Simulation summary

Compound & Space group & Theory & Bulk modulus [GPa] & measured \\
\hline
SrPdAs & P-6m2, hexagonal & DFT (PBEsol) & 72 & - \\
BeS & P63mc, hexagonal & r2SCAN meta-GGA & 97 & BeS (F-43m): bulk modulus 105 GPa \\
La4InSnN & Cmcm, orthorhombic & r2SCAN meta-GGA & 55 & - \\
Cs4HfSe4 & I-42m, tetragonal & r2SCAN+rVV10 & 18 & - \\
CsRbK2OI2 & I4mm, tetragonal & r2SCAN+rVV10 & 16 & - \\
LiCaNiF6 & P-31c, trigonal & r2SCAN+U & 71 & - \\
ZrNbGe & I4/mmm, tetragonal & r2SCAN meta-GGA & 152 & - \\
Na2CdSnSe4 & I-4 & MACE-MPA-0 (machine-learned potential) & 27 & - \\
HfGe & Cmcm, orthorhombic & r2SCAN meta-GGA & 136 & - \\
SrNiIn5 & P4/mmm, tetragonal & r2SCAN meta-GGA & 53 & - \\
Ba2LaIrO6 & Fm-3m, cubic & r2SCAN meta-GGA & 138 & - \\
CsLuP2O7 & P21/c, monoclinic & r2SCAN meta-GGA & 45 & - \\